DFT results

Formula & Space group & System & Method & Remark & Highest phonon wavenumber at q = 0 (without LO–TO splitting) [1/cm] & observed \\
\hline
rhombohedral Sr$_{6}$Ca$_{2}$N$_{4}$Se & R3m & - & PET-MAD-S 1.6 (machine-learned potential) & without LO-TO splitting & 435 & - \\
GdSI & Pmmn & - & r2SCAN+rVV10 & without LO-TO splitting & 299 & - \\
cubic ZrCo$_{4}$Sn & F$\bar{4}$3m & - & MACE-MPA-0 (machine-learned potential) & without LO-TO splitting & 297 & - \\
tetragonal Hf$_{4}$Zr & I4/m & - & HSE06 & without LO-TO splitting & 150 & - \\
AgSbSe & Pmn21 & - & PBEsol & without LO-TO splitting & 197 & - \\
tetragonal HfCo$_{3}$Al$_{2}$ & P4/mmm & - & r²SCAN & without LO-TO splitting & 393 & - \\
MgTiCuZn & F-43m & at 10 GPa & r²SCAN & without LO-TO splitting & 331 & - \\
h-boron nitride & P6$_{3}$/mmc & [1$\bar{1}$00] axis strained uniaxially by +1.5% & rVV10 & without LO-TO splitting & 1304 & unstrained BN (hexagonal, AA' stacking, P63/mmc): highest zone-centre phonon = 1366 cm⁻¹ (Raman spectroscopy) \\
monoclinic GaIn$_{2}$SbTe$_{6}$ & Pm & - & rVV10 & without LO-TO splitting & 154 & - \\
chalcopyrite copper gallium sulfide & - & - & r²SCAN & without LO-TO splitting & 361 & highest zone-centre phonon = 372 cm⁻¹ (chalcopyrite, Raman spectroscopy) \\
orthorhombic ScNi$_{4}$Pb & Cmmm & at the lattice parameters of ScNi$_{4}$Ga & HSE06 & without LO-TO splitting & 428 & - \\
HfZrAl4 & F-43m & - & PBEsol & without LO-TO splitting & 490 & - \\
cubic IrCu$_{2}$Al & F$\bar{4}$3m & - & vdW-DF-C09 & without LO-TO splitting & 340 & - \\
SrPtGa3 & I4mm & at 5 GPa & r²SCAN & without LO-TO splitting & 222 & - \\
trigonal TlIrTe$_{2}$ & P$\bar{3}$m1 & at the lattice parameters of KIrTe$_{2}$ & HISS & without LO-TO splitting & 189 & - \\
Ti3Ni & Pm-3n & - & HISS & without LO-TO splitting & 273 & - \\
BaRu2C2 & I4/mmm & on the lattice of BaFe2C2 & HSE06 & without LO-TO splitting & 602 & - \\
tetragonal BaPbF$_{4}$ & P4/mmm & - & PBEsol & without LO-TO splitting & 323 & - \\
hexagonal Rb$_{2}$NaP & P6$_{3}$/mmc & (0001) plane strained biaxially by +1.5%, remaining dimensions unchanged & PBEsol & without LO-TO splitting & 166 & - \\
orthorhombic Si$_{4}$GeSn$_{3}$ & Pmm2 & under an applied pressure of 0.5 GPa & PET-OMAD-S (machine-learned potential) & without LO-TO splitting & 438 & - \\
LaSF & P63/mmc & - & PBEsol & without LO-TO splitting & 334 & - \\
cubic KNa$_{2}$P & Fm$\bar{3}$m & - & PET-OMat-S (machine-learned potential) & without LO-TO splitting & 161 & - \\
monoclinic Tl$_{3}$BS$_{3}$ & P2$_{1}$/m & - & r²SCAN & without LO-TO splitting & 831 & - \\
trigonal SrMgCu$_{2}$As$_{2}$ & P$\bar{3}$m1 & - & PET-OMat-S (machine-learned potential) & without LO-TO splitting & 244 & - \\